DFT results

DFT-r2SCAN gives BTi2 in R3m a DOS near E_F (about ±0.2 eV) of 0.670 states/eV per atom, a direction-averaged Drude plasma frequency of 3.083 eV, an intraband plasma frequency ω_p (E ∥ ab) of 3.593 eV, a c-axis Drude plasma frequency of 1.643 eV, an orientationally averaged ρλ figure of merit of 15.02 10⁻¹⁶ Ω m² and a ρλ perpendicular to the c-axis of 11.35 10⁻¹⁶ Ω m². DFT-r2SCAN predicts that SrLa2YFe in P4/mmm has an electric field gradient V_zz at Sr of 1.61 ×10²¹ V/m², a quadrupole asymmetry parameter for strontium of 0.00, an unsigned quadrupole coupling constant (QCC) of Sr of 11.9 MHz, a highest Sr NQR frequency of 1.98 MHz, an electric field gradient V_zz at La of -2.95 ×10²¹ V/m² and a quadrupole asymmetry parameter for lanthanum of 0.91. DFT-PBEsol predicts that a neutral vacancy on the Ni sublattice in Ni2Si2Sr in I4/mmm (supercell size: 25 atoms, reference: pure elements) has an E_f of 1.68 eV. vdW-DF3-opt1 gives AsPdRh in F-43m a DOS near E_F (about ±0.2 eV) of 0.628 states/eV per atom, a Fermi velocity averaged over the Fermi surface of 4.062 10⁵ m/s, a VRH shear modulus G of 17.84 GPa, an E_Hill of 51.79 GPa, an elastic modulus C11 of 182.0 GPa and an elastic modulus C12 of 177.2 GPa. r2SCAN shifted to the HSE06 gap gives CaGeHfO5 in C2/c a refractive index (589 nm, nearly ⊥ bc plane) of 1.82, a refractive index n along [010] at λ = 589 nm of 1.86 and a n(589 nm) at 4° from c of 1.88. r2SCAN with HSE06 band edges predicts that interstitial Y in M-YTaO4 in C2/c has a 0–0 transition energy for hole capture starting from charge state +2 of 3.71 eV, a reorganisation energy λ for hole capture by a centre of charge +2 of 0.62 eV, a ⟨ħω⟩ (h⁺ capture, initial q = +2) of 62 meV, a lower bound on the HR factor for hole capture at charge +2 of 10.0, a classical barrier for nonradiative hole capture in charge state +2 of 3.86 eV and a PL peak position for radiative hole capture by the +2 charge state of 3.09 eV. DFT-r2SCAN predicts that Cu2O6TeTl2 in C2/m has a convex hull distance ΔE_hull of 54 meV per atom, a cohesion energy of 3.71 eV per atom, a ρ_calc of 7.56 g/cm³ and a heat of formation with spin-orbit effects included of -0.833 eV per atom. PBEsol+DMFT gives NiAg6 in R-3m a highest long-lived on-site d-electron moment in the paramagnetic (PM) phase of 0.493 Bohr magnetons, a largest unscreened (instantaneous) d-shell local moment of 0.996 Bohr magnetons and a quasiparticle mass renormalization of 1.983. a hybrid's calculation of manganese's light (HSE06 ΔSCF on r2SCAN+U's structure, scaled to measurement) gives CaClHO in P63mc an E_em(Mn²⁺) of 2.033 eV. r2SCAN+rVV10 with HSE06 band edges gives a Sb-on-S antisite in RbS2Sb in P-1 (lattice site 2i, frac. coords [0.29, 0.38, 0.62]) a full width at half maximum of the emission band at 300 K for hole capture at charge -1 of 0.38 eV. r2SCAN+U predicts that BaNi4O8 in R-3m has a convex hull distance ΔE_hull of 48 meV per atom and a ρ_calc of 4.68 g/cm³. DFT-r2SCAN predicts that CaNi2Zn3 in P6/mmm has an electric field gradient V_zz at Ni of 1.75 ×10²¹ V/m², a quadrupole asymmetry parameter for nickel of 0.26, an unsigned quadrupole coupling constant (QCC) of Ni of 6.84 MHz and a highest Ni NQR frequency of 3.46 MHz. BEEF-vdW gives the (111) surface of vacancy-ordered double perovskite Rb2ZrCl6 in Fm-3m (5.8 Å film) a valence band maximum below the vacuum level of 7.30 eV. DFT-r2SCAN gives Al7Cu2Sc3 in R-3m an elastic stiffness constant C11 of 196 GPa, an elastic stiffness constant C12 of 45.5 GPa, an elastic stiffness constant C13 of 56.5 GPa, an elastic stiffness constant C33 of 213 GPa, an elastic stiffness constant C44 of 78.0 GPa and an elastic stiffness constant C14 of -2.4 GPa. DFT-r2SCAN gives RuTe6Ti3 in R-3 a mean-field transition temperature T_MF of 231 K, a Curie-Weiss temperature θ_CW of 220 K and a spin-wave bandwidth of 312 meV. DFT-r2SCAN predicts that Mn2Ni9Ga in P4/mmm has a volume of 11.1 Å3/atom. DFT-r2SCAN predicts that BaN2Sn in I-42d has a convex hull distance ΔE_hull of 82 meV per atom, a cohesion energy of 4.16 eV per atom, a ρ_calc of 6.36 g/cm³ and a heat of formation with spin-orbit effects included of -0.435 eV per atom. r2SCAN+rVV10 shifted to the HSE06 gap gives H2IRbSe in Pmma a photon energy at which the direct absorption coefficient reaches 1 μm⁻¹ of 4.70 eV, a calculated onset–gap separation (E_onset − E_gap) of 0.14 eV, a photon energy at which the direct absorption coefficient reaches 10 μm⁻¹ of 5.23 eV, an α_dir(589 nm) of 0.00 per μm and an ideal solar cell efficiency for a 0.5 μm thick absorber with direct absorption only of 0.0 %. HSE06+SOC gives valence-band holes in B4GeO7 in Pmn21 a S (900 K, doping 1e+18 cm⁻³) of 774 μV/K, a S (900 K, doping 1e+19 cm⁻³) of 575 μV/K, a S (900 K, doping 1e+20 cm⁻³) of 379 μV/K and a S (900 K, doping 1e+21 cm⁻³) of 197 μV/K. DFT-PBEsol gives ordered Mg0.5Zn0.5Se in I-42d a VRH shear modulus G of 20.08 GPa, an E_Hill of 53.79 GPa, an elastic modulus C11 of 72.81 GPa, an elastic modulus C12 of 47.28 GPa and an elastic modulus C13 of 48.00 GPa. r2SCAN with HSE06 band edges gives a N-on-Al antisite in ordered Ga0.25Al0.75N in Pm (site multiplicity 1, Wyckoff letter b, coordinates 1.0, 0.5, 0.5) a full width at half maximum of the emission band at 300 K for electron capture at charge +1 of 0.60 eV. DFT-r2SCAN predicts that the (100) face of BaCdGa3 in I-4m2 has a work function φ of 3.50 eV. DFT-r2SCAN gives Al9HfLi2 in P4/mmm a hafnium 5d occupation number per atom of 3.6, a centre of gravity of the occupied Hf 5d states with respect to the Fermi energy of -2.70 eV, an aluminum 3p occupation number per atom of 2.2 and a centre of gravity of the occupied Al 3p states with respect to the Fermi energy of -3.81 eV. DFT-r2SCAN gives Ni2TaIn in Fm-3m a K_0 of 194 GPa.